Table 1. Ionization energy of some elements
Element	IE (kJ/mol)
hafnium	659
platinum	864
holmium	581
gallium	579
technetium	687
sulfur	1000
tungsten	759
zinc	906
cerium	534
mercury	1007